Computed values

The (10-11) surface of CMgZr2 in P6_3/mmc, #194 (Zr-terminated, with C beneath and, on the other side, Mg-terminated, with Zr and C beneath) was studied in r2SCAN meta-GGA, where its mean surface energy equals 1.65 J/m² and its mean tensile surface stress averaged over directions equals 1.3 N/m.

P substituting for Te (P_Te) in CuSc4Te in P2_1/m, #11 (12.5% P) was studied in r2SCAN meta-GGA, where its density of states within about 0.4 eV of the Fermi level equals 0.955 states/eV per atom.

Within r2SCAN meta-GGA, Fr2Na3H5 in C2/m is found to have an energy above hull of 37 meV/atom, a density of 3.83 g/cm³ and a formation energy with spin-orbit coupling of -0.213 eV/atom.

Within r2SCAN meta-GGA, MgPd4Sc5 in P4/mmm, #123 is found to have an energy of formation of -0.73 eV per atom.

AgAuTi6 in F4_132, #210 (2 + 2 superlattice) was studied in HSE06 hybrid DFT (remark: doubtful: it includes the strain energy of another functional's geometry), where its energy of formation equals -0.13 eV per atom.

A defect pair of La substituting for Zr and N substituting for O (La_Zr–N_O) in zircon-type O4SiZr was studied in PBE0 (remark: La_Zr–N_O(+5) may not be converged; the host may rearrange around La_Zr–N_O(+5); N_O(+5) can rearrange into a lower defect; N_O(+5) may not be converged; the host may rearrange around N_O(+5)), where its binding energy (positive if they attract) (La_Zr(0) + N_O(+5) → La_Zr–N_O(+5)) equals 1.01 eV.

Measurements on F3Nb2O2 (C2/c) find a volume of 12.79 Å³/atom (296 K, diffraction). Within r2SCAN meta-GGA, F3Nb2O2 in C2/c, #15 is found to have a volume of 12.9 Å³ per atom.

Within r2SCAN+rVV10 with HSE06 band edges, F-43m NiMnSb (111) on a P-3m1 BaMg2P2 (0001) substrate (remark: this method failed a lab check: a barrier's change between two metals on one substrate) is found to have an electron barrier of 0.58 eV and a hole barrier of 1.18 eV.